compound & space group & case & method & remark & result & observed \\
\hline
GaZr$_{10}$Sb$_{6}$ & P-31m & - & r²SCAN & - & electrons per atom (filled shells, Zr 4d) 3.3; band centre from the Fermi level (filled shells, Zr 4d) -2.07 eV; electrons per atom (filled shells, Ga 4s) 1.2; band centre from the Fermi level (filled shells, Ga 4s) -6.59 eV; electrons per atom (filled shells, Ga 4p) 2.4; band centre from the Fermi level (filled shells, Ga 4p) -2.12 eV & - \\
B2 RhAl & Pm-3m & electrons & r2SCAN + SOC & The undoped crystal's own electrons and holes change the coefficient by 10 μV/K or more up to 10²¹ per cm³ at 300 K, up to 10²¹ at 600 K and up to 10²¹ at 900 K, and the second set's often at heavier doping and lower temperature too. Those values hang on the overlap, and on giving electrons and holes the same relaxation time. HSE06 gives these bands no gap & highest power factor over relaxation time (300 K) 0.95 ×10¹⁰ W/(m K² s); highest power factor over relaxation time (600 K) 4.7 ×10¹⁰ W/(m K² s); highest power factor over relaxation time (900 K) 12 ×10¹⁰ W/(m K² s) & - \\
InScC$_{3}$N$_{6}$ & Cm & on the lattice of YScC3N6 & HSE06+BSE & - & binding energy of the lowest direct exciton 0.634 eV; energy of the lowest bright exciton 2.571 eV & - \\
Sn$_{2}$Ag$_{2}$Mg$_{2}$Ca & R-3m & - & r²SCAN & - & interband ε2 (3 eV) 23; interband ε2 (5 eV) 4.1 & - \\
AgVO2(IO3)2 & Pccn & on the r2SCAN structure & PBE0 & - & calculated least direct gap 3.48 eV & - \\
Zn$_{2}$Ag$_{3}$Sr & Cmcm & - & r²SCAN & - & interband ε2 (3 eV) 5.2; interband ε2 (5 eV) 3.8 & - \\
PtMn$_{2}$Sr$_{8}$N$_{8}$ & C2/m & - & HSE06 & - & calculated band gap 0.0 eV & - \\
Ga$_{3}$RhCa$_{4}$ & Pmm2 & - & PET-MAD-S 1.6 (machine-learned potential) & - & volume 26 Å³ per atom & - \\
Ti$_{2}$O$_{3}$ & Fddd & - & r2SCAN+U & - & volume 11 Å³ per atom & Ti2O3 (R-3c): volume = 10.53 Å³/atom (diffraction) \\
TaHfNbC$_{3}$ & Imm2 & - & PET-OMAD-S (machine-learned potential) & - & lowest optical phonon at the zone centre (negative if imaginary) 130.7 cm⁻¹ & - \\
Cu2WSe4 & I-42m & electrons & HSE06 + SOC & - & highest power factor over relaxation time (300 K) 16 ×10¹⁰ W/(m K² s); highest power factor over relaxation time (600 K) 32 ×10¹⁰ W/(m K² s); highest power factor over relaxation time (900 K) 37 ×10¹⁰ W/(m K² s) & - \\
chalcopyrite ZnSiP$_{2}$ & I-42d & +0.8% biaxial strain in the (001) plane & TASK & - & electron effective mass 0.36 electron masses & unstrained ZnSiP2 (I-42d): electron mass = 0.4 m_e (single crystal) \\